Calculated properties

Q: What does HSE give for BaPtP2 (space group P2/m)?
A: The calculated band gap with spin-orbit coupling is 0.00 eV.

Task: estimate the r2SCANh result for Hf7TiO16 (space group P-1).
Answer: calculated band gap with spin-orbit coupling 4.26 eV, density 9.53 g/cm³ and energy above competing phases 17 meV/atom

Task: estimate the HSE result for Ca2N4NbTa (space group P2/m, no. 10).
Answer: calculated band gap with spin-orbit coupling 0.00 eV

Task: estimate the r²SCAN result for In2SnGeP4 (space group Fmm2).
Answer: calculated band gap with spin-orbit coupling 0.00 eV

Task: estimate the r²SCAN result for Al3Ca2Ir2 (space group C2/m, no. 12).
Answer: calculated band gap with spin-orbit coupling 0.00 eV

Q: What does r²SCAN give for delafossite CoO2Pt?
A: The calculated band gap with spin-orbit coupling is 0.00 eV.
Experiment gives it a band gap of 0 eV (delafossite 3R, metallic, no gap).

Q: What does r²SCAN give for Cu2Hf2Mg (space group P4/mbm, no. 127)?
A: The calculated band gap with spin-orbit coupling is 0.00 eV.

Q: What does r²SCAN give for FeIr6Ni5 (space group Immm, no. 71)?
A: The calculated band gap with spin-orbit coupling is 0.00 eV.

Task: estimate the HSE result for Nb2NiTe5 (space group Cmcm, no. 63).
Answer: calculated band gap with spin-orbit coupling 0.00 eV

Q: What does r²SCAN give for AlGeW (space group F222, no. 22)?
A: The calculated band gap with spin-orbit coupling is 0.00 eV.

Task: estimate the r²SCAN result for BiPPd3 (space group Imma, no. 74).
Answer: calculated band gap with spin-orbit coupling 0.00 eV

Q: What does r2SCAN+rVV10 give for Bi4Ca3Sc2 (space group C2/m, no. 12)?
A: The calculated band gap with spin-orbit coupling is 0.00 eV.

Q: What does r²SCAN give for GaIr5Sc2Si2 (space group P4/mbm, no. 127)?
A: The calculated band gap with spin-orbit coupling is 0.00 eV.

Q: What does r²SCAN give for Bi2MgSc6 (space group P-62m, no. 189)?
A: The calculated band gap with spin-orbit coupling is 0.00 eV.

Q: What does r²SCAN give for CuSbSn (space group F-43m, no. 216)?
A: The calculated band gap with spin-orbit coupling is 0.00 eV.

Q: What does HSE give for PdSeTe (space group P21/m, no. 11)?
A: The calculated band gap with spin-orbit coupling is 0.00 eV.

Q: What does r²SCAN give for Ca3PtZn2 (space group Pnma, no. 62)?
A: The calculated band gap with spin-orbit coupling is 0.00 eV.

Q: What does HSE give for BiPdS (space group P213, no. 198)?
A: The calculated band gap with spin-orbit coupling is 0.00 eV.

Task: estimate the HSE result for CaGa10O16 (space group R3m, no. 160).
Answer: calculated band gap with spin-orbit coupling 3.75 eV

Q: What does HSE give for Mg2NSb (space group R-3m, no. 166)?
A: The calculated band gap with spin-orbit coupling is 0.00 eV.

Q: What does r²SCAN give for Pt5SiY (space group P4/mmm, no. 123)?
A: The calculated band gap with spin-orbit coupling is 0.00 eV.

Q: What does HSE give for Bi2P2Pd7Sn (space group I4/mmm, no. 139)?
A: The calculated band gap with spin-orbit coupling is 0.00 eV.

Q: What does r²SCAN give for Ta5SnB2 (space group I4/mcm)?
A: The calculated band gap with spin-orbit coupling is 0.00 eV.

Task: estimate the HSE result for CoIr2Se6 (space group Pnnm, no. 58).
Answer: calculated band gap with spin-orbit coupling 0.00 eV

Q: What does r²SCAN give for CoN4NaPu2 (space group Cmcm, no. 63)?
A: The calculated band gap with spin-orbit coupling is 0.00 eV.

Task: estimate the r2SCAN+rVV10 result for Bi12Pt4Sr (space group Im-3, no. 204).
Answer: calculated band gap with spin-orbit coupling 0.00 eV

Task: estimate the r²SCAN result for Pd2Ag5Au2 (space group P-1).
Answer: calculated band gap with spin-orbit coupling 0.00 eV

Q: What does HSE give for Ta3CSe3 (space group R-3)?
A: The calculated band gap with spin-orbit coupling is 0.00 eV.

Q: What does HSE give for GeIn4S3 (space group I4/mmm, no. 139)?
A: The calculated band gap with spin-orbit coupling is 0.00 eV.

Q: What does r2SCANh give for AlCu2InMg28O32 (space group Cmmm, no. 65)?
A: The calculated band gap with spin-orbit coupling is 1.81 eV, the density is 4.04 g/cm³ and the energy above competing phases is 59 meV/atom.

Q: What does r²SCAN give for IrRhRuV (space group Pmmm, no. 47)?
A: The calculated band gap with spin-orbit coupling is 0.00 eV.

Q: What does r²SCAN give for HfP2Zr (space group P63mc, no. 186)?
A: The calculated band gap with spin-orbit coupling is 0.00 eV.